{"compound": "anhydrous lithium hydroxide", "space_group": "#129", "method": "PET-OMATPES (a learned potential that was trained on r2SCAN), at its own relaxed structure and not DFT's", "energy of formation [eV per atom]": -1.65, "measured": "formation enthalpy = -487.4 kJ/mol (powder, 298.15 K, solution calorimetry in water)"}